DFT results

crystal & symmetry & system & theory & remark & result & measured \\
\hline
Co$_{5}$Pd$_{2}$Ni & R3m & - & r2SCAN meta-GGA & - & enthalpy of formation 0.1 eV/atom & - \\
BaSiAs$_{2}$ & I$\bar{4}$2d & temp. 300 K & r2SCAN+rVV10 & - & median phonon MFP for thermal transport 12 nm; v$_{median}$ of heat-carrying phonons 2.0 km/s; median lifetime of heat-carrying phonons 7.6 ps & - \\
Ga$_{2}$TiO$_{5}$ & C2/c & - & r2SCAN meta-GGA & - & distance to the convex hull 64 meV per atom; atomisation energy per atom 5.56 eV/atom; density ρ 5.48 g cm⁻³ & - \\
BaLaBi$_{2}$Se$_{6}$ & P2$_{1}$/c & - & r2SCAN+rVV10 & - & distance to the convex hull 0.0 meV per atom; atomisation energy per atom 4.12 eV/atom; density ρ 6.77 g cm⁻³; formation energy with SOC -1.297 eV/atom & - \\
Rb$_{2}$U$_{2}$HfTe$_{6}$ & C2/m & - & r2SCAN+rVV10 & - & enthalpy of formation -1.1 eV/atom & - \\
a-Si$_{0.75}$Mg$_{0.19}$Ca$_{0.06}$O$_{1.75}$ & - & - & r2SCAN with HSE06's shift & a learned potential made the glass & calculated Tauc gap 6.602 eV; refractive index at 633 nm 1.525 & - \\
NbSe$_{2}$(0001) (P6$_{3}$/mmc)/La$_{2}$O$_{3}$(0001) (P$\bar{3}$m1) & - & - & r2SCAN+rVV10 & this method failed a lab check: work of separation & interfacial work of separation 0.40 J/m^2 & - \\
Lu$_{2}$(CN$_{2}$)$_{3}$ & R$\bar{3}$c & temp. 300 K & r2SCAN meta-GGA & - & volumetric heat capacity at constant volume 1.79 MJ/(m³ K) & - \\
LuPdAs & Pnma & - & GGA-PBEsol & - & enthalpy of formation -1.2 eV/atom & - \\
MgInSn & I4mm & - & r2SCAN meta-GGA & - & electronic density of states N(E$_{F}$) with SO coupling 0.45 per eV per atom & - \\
WMoSe$_{2}$S$_{2}$ & P$\bar{6}$m2 & - & r2SCAN+rVV10 & - & enthalpy of formation -0.8 eV/atom & - \\
TcIrSi$_{3}$ & Pbcn & temperature: 300 & GGA-PBEsol & - & average lattice thermal conductivity of the isotopically pure crystal at 300 K (BTE, PBEsol) 3.39 W m⁻¹ K⁻¹; proportion of heat-carrying phonon scattering caused by 4-phonon interactions at 300 K (Peierls-Boltzmann equation, DFT-PBEsol) 11.0 %; phonon mean free path at 50% cumulative lattice thermal conductivity at 300 K (BTE, PBEsol) 43.4 nm & - \\
Ca3Zr2O7 & Cmcm & - & HSE06 hybrid DFT & - & calculated bandgap energy 5.0 eV & - \\
Pt$_{6}$Zn$_{5}$Si & Immm & - & r2SCAN meta-GGA & - & average QTAIM charge of Pt -0.75 e; average QTAIM charge of Zn 0.65 e; average QTAIM charge of Si 1.26 e & - \\
Ba3Sc2S6 & R-3c & - & r2SCAN meta-GGA & - & calculated bandgap energy 2.2 eV & - \\
cubic NbN(100)/rhombohedral RbLaS2(10-14) & - & - & r2SCAN+rVV10 & - & shortest distance across the interface 2.71 Å; interfacial dipole 0.40 eV & - \\
CoMnSe3 & P-3 & - & r2SCAN+rVV10 & - & magnetization M 0.8 μB per atom & - \\
CaAuBi$_{2}$ & I4/mmm & - & r2SCAN+rVV10 & - & spectral width of the indefinite-permittivity range 0.00 eV; mean imaginary dielectric constant ε₂ due to interband transitions at wavelengths of 800 to 2500 nm 53 & - \\
Cu$_{3}$In$_{5}$Sn & P3m1 & - & r2SCAN meta-GGA & - & density ρ 7.79 g cm⁻³; energy relative to competing phases 10 meV per atom; atomisation energy per atom 3.05 eV/atom; electronic DOS g(E$_{F}$) 0.33 per eV per atom & - \\
BaAgP & P213 & - & r2SCAN+rVV10 & - & atomic volume 26 Å³ per atom & BaAgP (P63/mmc): volume 25.76 Å³/atom (diffraction) \\
WRu$_{4}$Al$_{3}$ & P4/mmm & - & GGA-PBEsol & - & electronic density of states near the Fermi level (within about 0.2 eV) 0.337 states/eV per atom; polycrystalline shear modulus in the Voigt-Reuss-Hill approximation 128.3 GPa; Hill-averaged Young's modulus 328.9 GPa; stiffness matrix element C11 429.6 GPa; stiffness matrix element C12 163.6 GPa; stiffness matrix element C13 161.2 GPa & - \\
W$_{2}$RuIr$_{5}$ & Amm2 & - & r2SCAN meta-GGA & - & perceptual lightness L* 81; a* coordinate in CIELAB color space -1; b* coordinate in CIELAB colour space -2; C* 2 & - \\
CaNiP4O12 & C2/c & - & r2SCAN+U & - & bulk modulus 56 GPa & - \\
Y$_{4}$AuC$_{2}$S & P$\bar{6}$m2 & - & r2SCAN meta-GGA & - & electronic density of states N(E$_{F}$) with SO coupling 0.38 per eV per atom & - \\